compound	symmetry	case	theory	remark	result	experimental value
Ir5Cr	Amm2	(110) surface, 4.6 Å film	PBEsol+DMFT	-	electronic specific heat coefficient Cel/T 18.774 mJ/(mol K²)	-
NdTe3	Cmcm	-	r2SCAN+rVV10	4f levels left out	hull distance 0.0 meV/atom; density of states at the Fermi energy 0.20 per eV per atom; γ_band 1.88 mJ/(mol K²); mass density 6.99 g cm⁻³; spin-orbit-corrected formation energy per atom -1.155 eV/atom	-
ludwigite-type Cu2FeO5B	-	-	harmonic phonons (r2SCAN+U, with PBEsol+U's Born charges)	-	vibrational contribution to the entropy at T = 298 K from r2SCAN with a Hubbard U correction 153.9 J/(mol K); r2SCAN+U harmonic constant-volume heat capacity at 298 K 157.5 J/(mol K); lowest phonon frequency at cell-doubling wave vectors (r2SCAN+U, negative if imaginary) 34 cm⁻¹; ratio of upper to lower edge of the lowest phonon band gap (r2SCAN+U, 1 if no gap) 1.03; ω_max(Γ) (r2SCAN+U, no LO-TO splitting) 1352 cm⁻¹; largest imaginary phonon frequency (r2SCAN+U, reported as negative, 0 if none) 0 cm⁻¹	-
Zn3Ni2Sc2	C2/m	-	r2SCAN	-	hull distance 60 meV/atom; cohesive energy of the solid 3.50 eV/atom; density of states at the Fermi energy 0.55 per eV per atom; γ_band 9.03 mJ/(mol K²); mass density 6.24 g cm⁻³	-
HfPdSi	Pnma	-	PBEsol	-	softest optical mode frequency at q = 0 (negative if unstable) 104.5 cm⁻¹; direction-averaged CLTE at 300 K 7.919 ×10⁻⁶ K⁻¹; mode-averaged Grüneisen parameter at T = 300 K 1.849; isobaric heat capacity Cp at T = 300 K 68.82 J/(mol K); absolute entropy at 298.15 K 89.31 J/(mol K)	-
RuBi6O12	P-1	-	r2SCAN	-	heat capacity at 50 K and constant volume 110 J/(mol K); heat capacity at 100 K and constant volume 220 J/(mol K); heat capacity at 200 K and constant volume 348 J/(mol K); heat capacity at 298 K and constant volume 405 J/(mol K); heat capacity at 600 K and constant volume 454 J/(mol K); heat capacity at 1000 K and constant volume 466 J/(mol K)	-
Pt10WCr	I4/mmm	-	PBEsol+DMFT	-	electronic specific heat coefficient Cel/T 46.68 mJ/(mol K²)	-
TaTi5	Cm	-	r2SCAN	-	hull distance 55 meV/atom; cohesive energy of the solid 5.18 eV/atom; density of states at the Fermi energy 1.02 per eV per atom; γ_band 14.40 mJ/(mol K²); mass density 6.66 g cm⁻³; spin-orbit-corrected formation energy per atom 0.052 eV/atom	-
zinc-blende CoO	F-43m	-	r2SCAN+U	-	heat capacity at 50 K and constant volume 7.4 J/(mol K); heat capacity at 100 K and constant volume 17.6 J/(mol K); heat capacity at 200 K and constant volume 32.0 J/(mol K); heat capacity at 298 K and constant volume 39.6 J/(mol K); heat capacity at 600 K and constant volume 46.8 J/(mol K); heat capacity at 1000 K and constant volume 48.8 J/(mol K)	CoO (Fm-3m): heat capacity 55.2 J/(mol K) (298.15 K, evaluated compilation)
CuNi4Pt3	I4/mmm	at 5 GPa	PBEsol+DMFT	-	electronic specific heat coefficient Cel/T 51.872 mJ/(mol K²)	-
Ni12SrB6	R-3m	-	r2SCAN	-	vib. entropy (50 K) 17 J/(mol K); vib. entropy (100 K) 91 J/(mol K); vib. entropy (200 K) 266 J/(mol K); vib. entropy (298 K) 408 J/(mol K); vib. entropy (600 K) 705 J/(mol K); vib. entropy (1000 K) 939 J/(mol K)	-
In2SnO5	I41/amd	-	r2SCAN, harmonic	-	r2SCAN ratio of the top to the bottom of the first phonon gap (1 if gapless) 1.23; phonon zero-point energy computed with the r2SCAN functional 61.1 meV/atom; lattice vibrational entropy (r2SCAN, T = 298 K) 187.2 J/(mol K)	-
amorphous 48.6ZrO2-17.6Al2O3-17.6La2O3-16.2TiO2 (mol%)	-	-	r2SCAN+rVV10	a learned potential made the glass	vibrational entropy at 300 K 2.32 k_B per atom; zero-point vibrational energy 69.9 meV/atom	-
CuLa	Pnma	-	PET-OMAD-S (machine-learned potential)	doubtful: it relaxed to a cell whose proportions differ from the given one's by over 8%	softest optical mode frequency at q = 0 (negative if unstable) 46.53 cm⁻¹; direction-averaged CLTE at 300 K 10.33 ×10⁻⁶ K⁻¹; mode-averaged Grüneisen parameter at T = 300 K 1.034; isobaric heat capacity Cp at T = 300 K 49.02 J/(mol K); absolute entropy at 298.15 K 91.32 J/(mol K)	-
Au3Sr3Si	C2/m	-	r2SCAN	-	hull distance 37 meV/atom; cohesive energy of the solid 3.65 eV/atom; density of states at the Fermi energy 0.42 per eV per atom; γ_band 6.93 mJ/(mol K²); mass density 7.57 g cm⁻³; spin-orbit-corrected formation energy per atom -0.751 eV/atom	-
MgRh5Al6	Immm	-	r2SCAN	-	hull distance 62 meV/atom; cohesive energy of the solid 5.14 eV/atom; density of states at the Fermi energy 0.30 per eV per atom; γ_band 8.4 mJ/(mol K²); mass density 7.06 g cm⁻³	-
SnSi2O5	C2	-	PET-MAD, harmonic, on a structure that the potential relaxed and DFT didn't	-	MLIP ratio of the top to the bottom of the first phonon gap (1 if gapless) 1.01; EZP (ML potential) 86.8 meV/atom; harmonic lattice entropy at 298 K from ML force field phonons 145.6 J/(mol K)	-
Cu4Sr3Sb4	Immm	-	r2SCAN	-	hull distance 67 meV/atom; cohesive energy of the solid 3.45 eV/atom; density of states at the Fermi energy 0.14 per eV per atom; γ_band 3.7 mJ/(mol K²); mass density 6.51 g cm⁻³; spin-orbit-corrected formation energy per atom -0.617 eV/atom	-
Rh2Y6C	P21/c	-	r2SCAN	-	hull distance 23 meV/atom; cohesive energy of the solid 5.36 eV/atom; density of states at the Fermi energy 0.65 per eV per atom; γ_band 13.77 mJ/(mol K²); mass density 5.70 g cm⁻³	-
Cu2SnTe3	Imm2	-	r2SCAN+rVV10	-	hull distance 18 meV/atom; cohesive energy of the solid 3.36 eV/atom; density of states at the Fermi energy 0.07 per eV per atom; γ_band 0.96 mJ/(mol K²); mass density 6.16 g cm⁻³; spin-orbit-corrected formation energy per atom -0.145 eV/atom	Cu2SnTe3 (phase not stated): formation enthalpy -118.7 kJ/mol (298 K, EMF); Cu2SnTe3 (tetragonal): density 6.27 g/cm³ (calculated from X-ray cell)
Al4Pt4Ba	I4/m	-	r2SCAN	-	hull distance 32 meV/atom; cohesive energy of the solid 5.38 eV/atom; density of states at the Fermi energy 0.31 per eV per atom; γ_band 6.57 mJ/(mol K²); mass density 9.58 g cm⁻³; spin-orbit-corrected formation energy per atom -1.002 eV/atom	-
Ir3RhGe4	Pm	-	r2SCAN	-	hull distance 0.0 meV/atom; cohesive energy of the solid 5.69 eV/atom; density of states at the Fermi energy 0.49 per eV per atom; γ_band 9.36 mJ/(mol K²); mass density 12.98 g cm⁻³; spin-orbit-corrected formation energy per atom -0.377 eV/atom	-
SnCu4O4	Immm	-	PET-MAD, harmonic, at constant volume, on a structure that the potential relaxed and DFT didn't	-	constant-volume heat capacity CV at 298 K (MLIP, harmonic approximation) 181.8 J/(mol K)	-
Ba6UO8	Fm-3m	-	r2SCAN+U	-	hull distance 17 meV/atom; density of states at the Fermi energy 0.15 per eV per atom; γ_band 5.1 mJ/(mol K²); mass density 6.02 g cm⁻³; density of states at the Fermi level with spin-orbit coupling 0.15 per eV per atom	-
Mg24Er5	I-43m	-	r2SCAN	-	hull distance 0.0 meV/atom; density of states at the Fermi energy 0.60 per eV per atom; γ_band 41.2 mJ/(mol K²); mass density 3.37 g cm⁻³	-
Al3FeTi2	P63/mmc	-	r2SCAN	-	hull distance 45 meV/atom; cohesive energy of the solid 4.51 eV/atom; density of states at the Fermi energy 0.70 per eV per atom; γ_band 9.96 mJ/(mol K²); mass density 4.28 g cm⁻³	-
WNiPd	Cmcm	-	r2SCAN	-	hull distance 52 meV/atom; cohesive energy of the solid 5.59 eV/atom; density of states at the Fermi energy 0.60 per eV per atom; γ_band 4.23 mJ/(mol K²); mass density 14.35 g cm⁻³; spin-orbit-corrected formation energy per atom -0.006 eV/atom	-
MgCuLaSe3	P21/m	-	r2SCAN	-	vib. entropy (50 K) 27.0 J/(mol K); vib. entropy (100 K) 84.0 J/(mol K); vib. entropy (200 K) 170.4 J/(mol K); vib. entropy (298 K) 226.8 J/(mol K); vib. entropy (600 K) 328.8 J/(mol K); vib. entropy (1000 K) 405.0 J/(mol K)	-
PtBaO3	Cmcm	-	PBEsol	-	softest optical mode frequency at q = 0 (negative if unstable) 81.01 cm⁻¹; direction-averaged CLTE at 300 K 7.145 ×10⁻⁶ K⁻¹; mode-averaged Grüneisen parameter at T = 300 K 1.349; isobaric heat capacity Cp at T = 300 K 100.65 J/(mol K); absolute entropy at 298.15 K 112.20 J/(mol K)	-
RhBa6N2	C2/m	-	r2SCAN+rVV10	-	hull distance 18 meV/atom; cohesive energy of the solid 3.67 eV/atom; density of states at the Fermi energy 0.39 per eV per atom; γ_band 8.28 mJ/(mol K²); mass density 4.74 g cm⁻³	-
FeNi2O4	Fd-3m	-	r2SCAN	-	hull distance 0.0 meV/atom; cohesive energy of the solid 4.98 eV/atom; density of states at the Fermi energy 0.37 per eV per atom; γ_band 6.09 mJ/(mol K²); mass density 5.73 g cm⁻³	-
IrRh4Ni	C2/c	-	r2SCAN	-	hull distance 46 meV/atom; cohesive energy of the solid 5.56 eV/atom; density of states at the Fermi energy 1.22 per eV per atom; γ_band 17.28 mJ/(mol K²); mass density 13.65 g cm⁻³; spin-orbit-corrected formation energy per atom 0.024 eV/atom	-